Calculated properties

HSE06 run on tetragonal RbPaSeS2 (P4/mmm, tetragonal) finished: calculated band gap = 1.86 eV
LDA run on tetragonal URuGa5 (P4/mmm, tetragonal), +2.4% uniaxial deformation along [001] finished: calculated band gap = 0.00 eV
HSE06 run on LiCuAg3Zn4 (Imm2), +1% biaxial strain in the (010) plane finished: calculated band gap = 0.00 eV
HSE06 run on orthorhombic ZnGeN2 finished: calculated band gap = 3.29 eV [expt.: band gap = 3.42 eV (powder)]
HSE06 run on rhombohedral Sr3FeRhO6 (R-3c, rhombohedral) finished: calculated band gap = 2.73 eV
B3LYP run on orthorhombic Cs2HgSn3S8 (P212121, orthorhombic), after r2SCAN+rVV10 structural relaxation (remark: it relaxed far from the starting structure) finished: calculated band gap = 2.88 eV [expt.: band gap = 2.72 eV (orthorhombic)]
HSE06 run on tetragonal MgMnSe2 (P4/nmm, tetragonal), 4:4 superlattice (remark: not the ground state) finished: calculated band gap = 1.17 eV
r2SCAN run on orthorhombic MgIn3Sn2 (Cmmm, orthorhombic) finished: calculated band gap = 0.00 eV